DFT results

Formula & Symmetry & System & Functional & Remark & Result & experimental value \\
\hline
Ag$_{3}$CsRb$_{2}$Sb$_{2}$ & R$\bar{3}$m, #166 & - & r2SCAN+rVV10 & - & V$_{zz}$(Cs) -2.11 ×10²¹ V/m²; EFG asymmetry (Cs) 0.00; magnitude of the Cs quadrupole coupling constant 0.175 MHz; highest nuclear quadrupole resonance frequency of cesium 0.037 MHz; V$_{zz}$(Rb) 3.35 ×10²¹ V/m²; EFG asymmetry (Rb) 0.00 & - \\
Ir$_{2}$NiPd & R$\bar{3}$m, #166 & - & r2SCAN & - & average Bader charge of Ni 0.35 e; average Bader charge of Ir -0.19 e; average Bader charge of Pd 0.03 e & - \\
AuO$_{3}$Sb & C2/m, #12 & n-type conduction & r2SCAN + spin-orbit coupling & The undoped crystal's own electrons and holes change the coefficient by 10 μV/K or more up to 10²⁰ per cm³ at 300 K, up to 10²⁰ at 600 K and up to 10²⁰ at 900 K, and the second set's often at heavier doping and lower temperature too. Those values hang on the overlap, and on giving electrons and holes the same relaxation time. r2SCAN can close a real gap. HSE06 gives these bands a gap of 0.44 eV & max. power factor/τ (T = 300 K) 3.9 ×10¹⁰ W/(m K² s); max. power factor/τ (T = 600 K) 7.4 ×10¹⁰ W/(m K² s); max. power factor/τ (T = 900 K) 12 ×10¹⁰ W/(m K² s) & - \\
B$_{2}$FeMn & Pmc2$_{1}$, #26 & - & r2SCAN & - & magnetisation μ$_{0M}$ 1.53 T; spin polarisation P(E$_{F}$) 11 % & B2FeMn (alloy, Pnma): saturation moment per atom 0.6816 μB (magnetometry) \\